First-principles data

formula  space group  system  functional  remark  result  experiment
SrIr4SnP2  P4/mmm  -  r²SCAN  -  imaginary dielectric function ε_2 (interband only) at 0.5 eV 85; imaginary dielectric function ε_2 (interband only) at 0.75 eV 24; imaginary dielectric function ε_2 (interband only) at 1 eV 12; imaginary dielectric function ε_2 (interband only) at 1.25 eV 9.4; imaginary dielectric function ε_2 (interband only) at 1.5 eV 14; imaginary dielectric function ε_2 (interband only) at 2 eV 15  -
C6H5O3N  #4  -  r2SCAN+rVV10  -  mean atomic volume 9.1 Å3/atom  volume = 10.30 Å³/atom (298 K, diffraction)
YbCuPb  #194  -  r²SCAN  -  electronic density of states at the Fermi level N(E_F) 0.80 per eV per atom  -
MgInGaTe4  #82  n-type conduction  HSE06+SOC  -  thermoelectric power at 900 K and a carrier density of 1e+18 cm⁻³ -672 μV K⁻¹; thermoelectric power at 900 K and a carrier density of 1e+19 cm⁻³ -475 μV K⁻¹; thermoelectric power at 900 K and a carrier density of 1e+20 cm⁻³ -285 μV K⁻¹; thermoelectric power at 900 K and a carrier density of 1e+21 cm⁻³ -131 μV K⁻¹  -
RbCdB3O6  #15  -  r²SCAN  -  bulk/shear modulus ratio 3.30; compressional wave velocity 4.18 km/s; shear wave velocity 1.94 km/s; mean acoustic wave velocity 2.19 km/s; θ_D 273 K; glass limit of κ_lat 0.79 W/mK  -
Hf3WFe8  #160  -  r²SCAN  -  total spin moment M_spin with spin–orbit coupling (SOC) 16.28 μB per formula unit  -
MnRu3  #194  double counting: fixed, bands: pbesol, kelvin: 300  PBEsol+DMFT at 300 K with a fixed double counting, paramagnetic  -  paramagnetic DMFT band gap 0.0 eV; effective mass enhancement from dynamical mean-field theory 1.61; linear specific-heat coefficient γ (DMFT, per f.u.) 15.9 mJ/(mol K²); maximum persistent local magnetic moment along one axis in the paramagnetic state (DMFT) 0.59 μ_B; max. local √⟨m_z²⟩ (DMFT) 2.40 μ_B  -
Sr2Zn4InGaGe2  #38  lattice parameters set to Sr2Zn4AlGaGe2 values  PET-OMAD-S (machine-learned potential)  without LO-TO splitting  maximum zone-center phonon frequency (no LO-TO splitting) 243 1/cm  -
SnGeTe3(010) surface  #46  12.6 Å slab  HSE12  -  theoretical band gap 0.00 eV  -
lithium yttrium borohydride  #111  hole transport  HSE06+SOC  -  thermoelectric power at 900 K and a carrier density of 1e+18 cm⁻³ 793 μV K⁻¹; thermoelectric power at 900 K and a carrier density of 1e+19 cm⁻³ 594 μV K⁻¹; thermoelectric power at 900 K and a carrier density of 1e+20 cm⁻³ 396 μV K⁻¹; thermoelectric power at 900 K and a carrier density of 1e+21 cm⁻³ 202 μV K⁻¹  -
Nd3CuGeS7  #173  temp. 600 K  r²SCAN  -  lattice thermal conductivity (κ_l) along [100] 1.2 W/mK; lattice thermal conductivity along the b axis 1.2 W/mK; c-axis lattice thermal conductivity 1.5 W/mK  -
calcium metaniobate  #12  -  r²SCAN  -  bulk/shear modulus ratio 1.98; compressional wave velocity 6.31 km/s; shear wave velocity 3.46 km/s; mean acoustic wave velocity 3.86 km/s; θ_D 480 K; glass limit of κ_lat 1.3 W/mK  -
cubic NbN(100)/rhombohedral Ba3As2O8(01-12) junction  -  -  r2SCAN+rVV10  this method failed a lab check: work of separation  work of separation 0.94 J m⁻²  -
MoCu4  #139  -  r²SCAN  -  free-carrier plasma energy without interband screening 6.54 eV; minimum unscreened plasma energy over polarizations 4.57 eV; lowest plasmon energy ħω_pl 12.94 eV; −ε_1/ε_2 at 633 nm 0.52; solar absorptance of an opaque sample 30 %; visible light transmittance of a 10 nm film 23 %  -
rock-salt BaSe  Fm-3m  interstitial H  HSE06  -  (+1/-1) CTL above the VBM 1.75 eV; (+1/-1) CTL below the CBM 1.06 eV  -
La6Ru2Ag  #12  -  r²SCAN  -  free-carrier plasma energy without interband screening 2.41 eV; minimum unscreened plasma energy over polarizations 2.16 eV; lowest plasmon energy ħω_pl 12.21 eV; solar absorptance of an opaque sample 41 %; visible light transmittance of a 10 nm film 20 %; hyperbolic window width 0.00 eV  -